Simulation summary

compound & symmetry & system & method & theoretical band gap [eV] & measured \\
\hline
Bi$_2$Sb$_4$S$_3$Te$_6$ & Cm & - & HISS & 0.77 & - \\
Ge2Sb2Se5 & P-3m1 & - & GW (G0W0 from r²SCAN) & 0.51 & - \\
Au & Fm-3m & -1.2% uniaxial strain along [110] & DFT-HSE06 & 0.00 & unstrained Au (Fm-3m): band gap = 0 eV (a metal, no gap) \\
Nb$_2$IrSi$_2$ (100) surface & P4/mbm & 6.1 Å thick film & DFT-PBEsol & 0.00 & - \\
LaScAl$_2$O$_6$ & P4/mmm & pressure: 3 GPa & DFT (LDA) & 1.91 & - \\
Ga$_4$SnSe$_7$ & Pc & at the r2SCAN+rVV10 geometry & HSE06 with spin-orbit coupling & 2.58 & band gap = 2.55 eV \\
LuYGaSbO7 & Imma & - & DFT-HSE06 & 4.37 & - \\
Sr$_6$N$_3$HCl$_2$ & P-3m1 & - & DFT-HSE06 & 2.89 & - \\
Al3BS6 & P63 & - & DFT-HSE06 & 3.88 & - \\
Ca$_2$CrTc$_2$O$_{12}$ & Pbcn & - & DFT-r2SCAN & 2.52 & - \\
Na$_2$AcPuSe$_4$ & P2/m & - & r²SCAN+rVV10 & 0.79 & - \\
Cu$_2$ZnSiO$_4$ & C2/m & - & DFT-HSE06 & 2.65 & - \\
Ni9Cu2Ga & P4/mmm & - & DFT-r2SCAN & 0.00 & - \\
Zr$_2$Pd$_2$InSb & I-42d & - & DFT-r2SCAN & 0.56 & - \\
NaLiCaBr4 & Cm & - & r²SCANh & 5.90 & - \\
ZnPdF$_5$ & C2/c & - & GW (G0W0 from r²SCAN) & 2.35 & - \\
SbAsS3 & Pnma & - & G0W0 with spin-orbit coupling & 1.41 & SbAsS3 (amorphous): optical gap = 1.87 eV (film, 298 K, indirect allowed Tauc fit, after 532 nm laser illumination, optical transmission) \\
C11H12N4O7S & P1 & - & DFT-HSE06 & 2.57 & - \\
La2Ce2O7 & Fd-3m & - & DFT-r2SCAN & 2.52 & - \\
Rh2PbAs & Pmc21 & on the lattice of Rh2GeAs & DFT-HSE06 & 0.00 & - \\
C$_4$H$_6$Cl$_{10}$Sn$_4$ & P-1 & - & GW (G0W0 from PBE) & 4.98 & - \\
Rh$_2$PdSn & Fm-3m & - & DFT-HSE06 & 0.00 & - \\
NaLiTi$_2$H$_2$F$_{12}$ & P1 & - & DFT-HSE06 & 6.66 & - \\
FrCrBr$_3$ & C2/m & - & DFT-HSE06 & 2.56 & - \\